First-principles data

Within LDA, AlSiCN in P3m1 is found to have a V/N of 10 Å³ per atom. InP was studied in PBE+D3, where its V/N equals 26 Å³ per atom. In experiments on it, the volume is 25.03 Å³/atom (diffraction). Within rev-vdW-DF2, LiO2Br in P42/ncm ((001) in-plane biaxial strain of -2.4%) is found to have a V/N of 14 Å³ per atom. ordered Si0.5Ge0.4Sn0.1 in Imm2 (under uniaxial strain of -1.2% in the [001] direction) was studied in PET-OMat-S (machine-learned potential), where its V/N equals 23 Å³ per atom. Within HSE06, MgCN2 in C2/m is found to have a V/N of 11 Å³ per atom. Pd4CuBi in C2/m was studied in r2SCAN, where its V/N equals 16 Å³ per atom. Ba3Pd2Sn2 in Pbcm was studied in r2SCAN, where its V/N equals 31 Å³ per atom. KSO4 in P-1 was studied in r2SCAN, where its V/N equals 15 Å³ per atom. In experiments on KSO4 (P-1), the volume is 14.60 Å³/atom (diffraction). Within PBEsol, Y2Au2Sn in Immm is found to have a V/N of 23 Å³ per atom. Within r2SCAN+D3(BJ), C12H16HgN2S8 in C2/m is found to have a V/N of 14 Å³ per atom. Within r2SCAN+rVV10, HfSe3 in P21/m is found to have a V/N of 24 Å³ per atom. Within r2SCAN, Ti8FeAu3 in P4/mmm is found to have a V/N of 16 Å³ per atom. Within PBEsol, In2B2As3P in Fmm2 is found to have a V/N of 19 Å³ per atom. MgAs2S6 in C2/m was studied in PBEsol, where its V/N equals 21 Å³ per atom. Within LDA, KNa4Br5 in R-3m is found to have a V/N of 26 Å³ per atom. NaInThCl6 in P-31c was studied in r2SCAN+rVV10, where its V/N equals 32 Å³ per atom. Ti4W4Co4Ni3Pt in Immm was studied in optPBE-vdW, where its V/N equals 14 Å³ per atom. Pb3SnSe4 in C2/m (at 2 GPa) was studied in HSE06, where its V/N equals 28 Å³ per atom. Within r2SCAN+U+rVV10, Cu2CoSbO5 in P-1 is found to have a V/N of 12 Å³ per atom. Within r2SCAN, Au2AgGa in P4/mmm is found to have a V/N of 17 Å³ per atom. CrNiF6 in R-3 was studied in r2SCAN0, where its V/N equals 12 Å³ per atom. KAg3Te2 in C2/m was studied in PBEsol, where its V/N equals 27 Å³ per atom. Measurements on it find a volume of 27.66 Å³/atom (diffraction). ordered Ba1.5Sr1.5OSe2 in C2 was studied in r2SCAN, where its V/N equals 29 Å³ per atom. A15 Zr3Sn was studied in PET-OMAD-S (machine-learned potential), where its V/N equals 21 Å³ per atom. As measured, it has a volume of 22.31 Å³/atom (diffraction). Ag2HgGeS2Te2 in C2 (under uniaxial strain of -3% in the [010] direction) was studied in r2SCAN, where its V/N equals 27 Å³ per atom. BaIrSi in P4/nmm was studied in vdW-DF-cx, where its V/N equals 26 Å³ per atom. ordered Ga0.625Al0.375P in R3m was studied in PBEsol, where its V/N equals 20 Å³ per atom. Within PBEsol, Ni12AlSb3 in P4/mmm is found to have a V/N of 12 Å³ per atom. Cs2Cu2PaS4 in C2/m was studied in r2SCAN+rVV10, where its V/N equals 24 Å³ per atom. Within r2SCAN, MoIr2Si3 in Pmc21 is found to have a V/N of 14 Å³ per atom. Within PBEsol, α′-FeCo is found to have a V/N of 11 Å³ per atom. Experiment gives FeCo (Pm-3m) a volume of 11.66 Å³/atom (diffraction). NaSn2VBr8 in P2/m was studied in r2SCAN+U+rVV10, where its V/N equals 31 Å³ per atom.